First-principles data

rhombohedral Hf3Cu4O8 in R-3m was studied in r2SCAN, where its average volume per atom equals 14 A^3/atom. Within r2SCAN, orthorhombic GaAc3N in Pnma is found to have an average volume per atom of 29 A^3/atom. Within PW91, tetragonal Ru2LaSi2 in I4/mmm is found to have an average volume per atom of 18 A^3/atom. Within PBEsol, rock-salt BaSe is found to have an average volume per atom of 35 A^3/atom. Measurements on it find a volume of 35.94 Å³/atom (diffraction).